Calculated properties

rhombohedral Mg2Hg2Zn3Te7 [R3m] by HSE06 -> theoretical bandgap energy 1.25 eV
orthorhombic Ca3SnF2 [Cmcm], biaxially strained by -0.8% in the (001) plane by HSE06 -> theoretical bandgap energy 1.44 eV
Pb5I2F8 [R3m] by GW (G0W0@r2SCAN) -> theoretical bandgap energy 4.57 eV
orthorhombic CsSc3F10 [Pmma] by HSE06 -> theoretical bandgap energy 8.10 eV
triclinic C20H22Mo2N2O8 [P-1] by HSE06 -> theoretical bandgap energy 1.22 eV
Pd4Au3, (001) film, about 10 Å thick ({110} on the underlying cubic axes), with Ag for the outermost Pd by r2SCAN -> theoretical bandgap energy 0.00 eV
orthorhombic Cu2GeS2Se [Imm2], biaxially strained by +0.5% in the (001) plane by HSE06 (remark: doubtful) -> theoretical bandgap energy 0.72 eV
CdCr2SnO6 [R3] by HSE06 -> theoretical bandgap energy 3.58 eV
rhombohedral ZnSnSbBi [R3m] by HISS+SOC -> theoretical bandgap energy 0.00 eV
orthorhombic ordered In0.5Al0.5O [Ima2] by G0W0 with spin-orbit coupling -> theoretical bandgap energy 2.05 eV
tetragonal PdPtSe2 [P-4m2] by HSE06 -> theoretical bandgap energy 0.37 eV
orthorhombic GaAlNP [Pmc21] by MS0 -> theoretical bandgap energy 0.69 eV
orthorhombic La5Ru2Te2 [Cmce] by r2SCAN+rVV10 -> theoretical bandgap energy 0.00 eV
PtBeSi [Pnma] by r2SCAN -> theoretical bandgap energy 0.00 eV
2H-tungsten diselenide by DD-RSH-CAM -> theoretical bandgap energy 1.45 eV; vs measured: band gap = 1.2 eV (2H)
monoclinic LuWO4Cl [C2/m] by r2SCAN -> theoretical bandgap energy 3.62 eV
cubic ordered Cs0.5Rb0.5MgCl3 [Fm-3m] by HSEsol+SOC -> theoretical bandgap energy 5.47 eV
Y3RhSn3 [C2/m] by HSE06 -> theoretical bandgap energy 0.00 eV
Cu9O8(O2) [P21/c] by r2SCAN+U+rVV10 -> theoretical bandgap energy 1.14 eV
tetragonal Y2ScRh3(101) surface [P4/mmm], 9.4 Å slab by MS1 -> theoretical bandgap energy 0.00 eV
monoclinic CrSb2S6 [C2/m] by HSE06 -> theoretical bandgap energy 0.00 eV
Sr9Lu3ScGa2O18 [P-3c1] by r2SCAN -> theoretical bandgap energy 4.20 eV
rhombohedral Sr2Pd2Zn15 [R-3m] by r2SCAN -> theoretical bandgap energy 0.00 eV
Cu4AlSi [Cmcm] by r2SCAN -> theoretical bandgap energy 0.00 eV
tetragonal Pd6SbTe2 [I4mm], biaxially strained by -1% in the (001) plane by HSE06 -> theoretical bandgap energy 0.00 eV
cubic TiRuRhIn [F-43m] by r2SCAN -> theoretical bandgap energy 0.00 eV
trigonal Sr6N3Cl2F [P-3m1] by rev-vdW-DF2 -> theoretical bandgap energy 1.69 eV
monoclinic SrCa2PbBr8 [P2/m] by HSE06 -> theoretical bandgap energy 4.68 eV
tetragonal VPt3Zn2 [P4/mmm], biaxially strained by -1.6% in the (001) plane by OFR2 -> theoretical bandgap energy 0.00 eV
Li5ScO4 [P2/m] by HSE06 -> theoretical bandgap energy 5.71 eV
FrKNaBi [P-3m1] by HSE06 -> theoretical bandgap energy 0.34 eV
triclinic C19H24N4O3 [P1] by HSE06 -> theoretical bandgap energy 3.96 eV